Values from experiment

Measurements on CdO (cubic, Fm-3m, 8 atoms per cell) yield a conventional cell volume of 103.4 Å³.
By experiment, one obtains for CoAg3(CN)6 (P-31m, Z = 1, x-ray powder diffraction) a conventional cell volume of 303.5 Å³.
By experiment, one obtains for DyNiIn (Fe2P type, P-62m, Z = 3) a conventional cell volume of 179.3 Å³.
By experiment, one obtains for NaC (I41/acd, Z = 16, diffraction) a conventional cell volume of 548.1 Å³.
By experiment, one obtains for Co2CrIn (Fm-3m, Z = 4, 298 K) a conventional cell volume of 222.5 Å³.
Measurements on YbAl3(BO3)4 (R32, hexagonal axes, Z = 3, single crystal, X-ray diffraction) yield a conventional cell volume of 532.9 Å³.
By experiment, one obtains for Cu3Pt (cP4, Pm-3m, Z = 1) a conventional cell volume of 49.84 Å³.
By experiment, one obtains for KNdW2O8 (C2/m, 48 atoms per cell, diffraction) a conventional cell volume of 667.8 Å³.